Computed values

Calculations on orthorhombic PbLi2S3 (No. 36) with r2SCAN+rVV10 yield a total magnetic moment per atom of 0.00 μ_B/atom. With r2SCAN, we obtain for a Si substitutional on Al (SiAl) in rhombohedral AlGaIr4Be2 (No. 166) (1 in every 4 substituted) an energy of substitution of -0.06 eV. With r2SCAN+rVV10, we obtain for Hf2TiN2Cl2 (R3m) a minimum plasma energy over polarizations of 0.24 eV, a solar absorptance of a flat surface of 36 %, a negative of the ratio of the real to the imaginary part of the permittivity at 633 nm of 0.88, a reflectivity at 633 nm of 67 % and an absolute reflectance anisotropy between polarizations at 633 nm of 29 points. With MACE-MPA-0 (machine-learned potential), we obtain for the (010) face of orthorhombic Mo2W2Nb (No. 69) (film thickness 4.5 Å) a surface energy σ of 2.66 J m⁻². With r2SCAN+U, we obtain for monoclinic Fe2YAsF4 (No. 12) a max. atomic moment of 3.17 μ_B, a spontaneous magnetization of 0.00 T and a min(E_non-FM) − EFM of -110 meV per magnetic atom. Calculations on tetragonal LaNaOS (No. 129) with r2SCAN+rVV10 (remark: without LO-TO splitting) yield a highest-frequency Γ mode without LO–TO splitting of 487 1/cm. With r2SCAN, we obtain for IrVO4 (P-421m) a calculated density of 8.35 g/cm³, a decomposition energy (negative if stable) of 25 meV per atom, a crystal binding energy relative to isolated atoms of 5.64 eV atom⁻¹ and a density of states at the Fermi energy of 0.14 per eV per atom. Calculations on orthorhombic MgLi (No. 67) ((2,2) superlattice) with PBEsol yield an average distance from Li to its 12 nearest neighbors of 3.069 Å. With HSE06, we obtain for monoclinic YKRb2Br6 (No. 14) a calculated band-gap energy of 5.84 eV. Calculations on zinc-blende boron monophosphide (No. 216) with PBEsol yield a calculated band-gap energy of 1.11 eV. When it is measured, the band gap is 2.0 eV (298 K). Calculations on tetragonal NiTl2SiS4 (No. 140) with r2SCAN+rVV10 yield a me* of 0.36 mₑ. Calculations on rock-salt YS (Fm-3m) with PET-OMat-S (machine-learned potential) yield a V/N of 21.1 A^3/atom. In experiments on YS (Fm-3m), the volume is 20.65 Å³/atom (diffraction). With r2SCAN, we obtain for Ca2H(BH4)3 (Cm) a calculated density of 1.27 g/cm³, a decomposition energy (negative if stable) of 28 meV per atom and a crystal binding energy relative to isolated atoms of 3.35 eV atom⁻¹. Calculations on rhombohedral ZrKO2 (No. 166) with r2SCAN yield a V/N of 14.1 A^3/atom. Calculations on tetragonal TiGe2O6 (No. 136) with r2SCAN yield a formation energy per atom of -2.29 eV atom⁻¹. Calculations on CSi2 (C2/m) (-0.8% biaxial strain in the (100) plane) with GFN1-xTB (tight binding) yield a DOS at the Fermi level of 0.117 states/eV per atom, an elastic strain energy of 1.623 meV per atom and a mean biaxial stress (tension positive) of -2.248 GPa. Calculations on NiAs-type nickel monotelluride (No. 194) with PBEsol yield a density of states within about 0.2 eV of the Fermi energy of 0.548 states/eV per atom, an arithmetic mean of the Voigt and Reuss shear moduli of 38.19 GPa, a Young's modulus (Voigt–Reuss–Hill average) of 103.5 GPa, an elastic stiffness constant C11 of 180.6 GPa, an elastic stiffness constant C12 of 101.4 GPa and an elastic stiffness constant C13 of 82.27 GPa. With PET-OMat-S+D3(BJ) (machine-learned potential), we obtain for a sheet of trigonal TiPBr (No. 156) (5-layer stack) a cleaving energy of 0.51 J m⁻². With PBE0@PBE, we obtain for rock-salt calcia (12 GPa) a calculated minimum direct band gap of 6.691 eV. Measurements on CaO (NaCl type, Fm-3m) at ambient pressure find a smallest direct gap of 6.88 eV (single crystal, 2 K, direct gap at X point). With r2SCAN, we obtain for tetragonal Au2Zr (No. 139) a calculated density of 14.31 g/cm³, a decomposition energy (negative if stable) of -36 meV per atom, a crystal binding energy relative to isolated atoms of 4.82 eV atom⁻¹ and a density of states at the Fermi energy of 0.34 per eV per atom. With PBE+SOC, we obtain for zinc-blende CdTe (F-43m) (-0.5% biaxial strain in the (001) plane) a me* of 0.05 mₑ. Experimentally, unstrained CdTe (zincblende, F-43m) has an electron mass of 0.1 m_e. With PBE, we obtain for AuMgPt4 (Pm) (remark: doubtful) a density of states within about 0.4 eV of the Fermi energy of 0.710 states/eV per atom. With r2SCAN, we obtain for LaCu2Ge2 (I4/mmm) a formation energy per atom of -0.60 eV atom⁻¹. Calculations on tetragonal HfYLiO4 (No. 119) with HSE06 yield a calculated Eg^dir of 5.98 eV, a calculated density of 6.06 g/cm³ and a decomposition energy (negative if stable) of 114 meV per atom.